Simulation summary

crystal	symmetry	system	experiment	theory	atomic volume [Å³/atom]
HfTiZn$_2$	Fm$\bar{3}$m, cubic	-	-	DFT-r2SCAN	16.5
Ba$_3$Sr$_{13}$	Amm2, orthorhombic	-	-	DFT-r2SCAN	57.3
Sc$_5$Sb$_3$Te$_{12}$	P2/m, monoclinic	without spin polarization	-	r2SCAN+rVV10	32.0
V$_3$In	P4/mmm, tetragonal	-	-	MACE-MPA-0 (machine-learned potential)	15.4
Sc$_7$Pt$_2$Te$_2$	Imm2, orthorhombic	-	-	r2SCAN+rVV10	22.2
RhSbTeO$_6$	P$\bar{1}$, triclinic	-	-	r2SCAN+rVV10	11.9
Y6MnBi2	P-62m	-	-	r2SCAN+rVV10	28.8
NbWMo2	F-43m	-	-	DFT-HSE06	16.0
Pa$_3$Ni$_4$Si$_4$	Immm, orthorhombic	-	-	DFT-r2SCAN	16.3
Na$_3$Cu(CO$_3$)(PO$_4$)	P2$_1$/m, monoclinic	-	volume 11.52 Å³/atom (300 K, diffraction)	DFT-r2SCAN	11.4
La3Si2	P4/mbm	-	-	DFT-PBE	28.0
A-type Y2O3	P-3m1	-	Y2O3 (Ia-3): volume 14.89 Å³/atom (diffraction)	rVV10	13.9
Cd$_4$SeS$_2$Te	Pm, monoclinic	-	-	DFT (LDA)	26.6
PrSeCl	P4/nmm, tetragonal	-	-	DFT-r2SCAN	24.4
Re$_4$S$_4$Te$_3$Se	R3m, rhombohedral	+1% (0001) biaxial strain	-	DFT-r2SCAN	21.3
NbW3	Immm	at 8 GPa	-	SevenNet-0 (machine-learned potential)	16.2